{"compound": "Ca5 N5 Nb1", "space_group": "Cm, #8", "method": "DFT-r2SCAN", "αe": 1.42, "electron polaron binding energy Ep [meV]": 83, "polaronic electron mass [m_e]": 0.86, "effective longitudinal optical phonon frequency [meV]": 57}
{"compound": "Ba6 Hf5 S16", "space_group": "I4/mmm, #139", "method": "r²SCAN+rVV10", "distance to the convex hull [meV atom⁻¹]": 17, "cohesive energy Ec [eV/atom]": 5.73, "ρ_calc [g/cm^3]": 5.42, "E_form (SOC) [eV/atom]": -2.171}
{"compound": "orthorhombic BeSiN2", "space_group": "Pna21, #33", "method": "DFT-HSE06", "atomic volume [Å³ per atom]": 8.3, "experiment": "volume = 8.36 Å³/atom (diffraction)"}
{"compound": "3R-MoTe2", "system": "iodine atom occupying a tellurium lattice site (ITe), site 3a at 0 0 0.42", "method": "r²SCAN+rVV10 with HSE06 band edges", "remark": "further charges may be stable", "(+1/0) donor level above the valence band [eV]": 1.09, "(+1/0) donor level below the conduction band [eV]": 0.15}